* w-BN [P63mc], +1% biaxial strain in the (10-10) plane: PBEsol cell volume per atom 6.0 Å³/atom [measured: unstrained BN (F-43m): volume = 5.91 Å³/atom (diffraction)]
* Ru-Ir compound Ru2Ir [P-3m1]: r²SCAN+rVV10 cell volume per atom 13.7 Å³/atom
* silver rhodium oxide AgRhO2 [R-3m]: PBEsol cell volume per atom 11.9 Å³/atom
* zinc-blende AlP, -2% uniaxial strain along [001]: GFN1-xTB (tight binding) cell volume per atom 21.4 Å³/atom
* niobium rhenium ruthenium germanide Nb3Re2RuGe3 [Ima2]: r2SCAN cell volume per atom 15.7 Å³/atom
* cubic Laves phase Al2La [Fd-3m]: r2SCAN cell volume per atom 22.4 Å³/atom
* cadmium tin sulfide CdSnS2 [P-4m2]: rev-vdW-DF2 cell volume per atom 30.3 Å³/atom
* lithium calcium lutetium selenide LiCa2LuSe4 [Cmmm]: r²SCAN+rVV10 cell volume per atom 24.2 Å³/atom
* Zn2SeTe [P-4m2]: LDA cell volume per atom 24.0 Å³/atom
* BaLaF5 [C2/c]: r²SCAN+rVV10 cell volume per atom 16.2 Å³/atom
* ordered HfSi0.25Ge0.75S [I-42m]: PBEsol cell volume per atom 16.7 Å³/atom
* lithium thallium boride Li2TlB2 [R-3m]: r²SCAN+rVV10 cell volume per atom 13.7 Å³/atom
* GaAlSb2 [P-4m2]: PBEsol cell volume per atom 29.0 Å³/atom
* TiTaW6 [Pmmm], -0.8% biaxial strain in the (001) plane: r2SCAN cell volume per atom 16.0 Å³/atom
* strontium tin antimonide SrSn2Sb2 [P-3m1]: PBEsol cell volume per atom 32.4 Å³/atom
* strontium gallium tin oxide SrGa2SnO6 [R-3]: HSE06 cell volume per atom 13.9 Å³/atom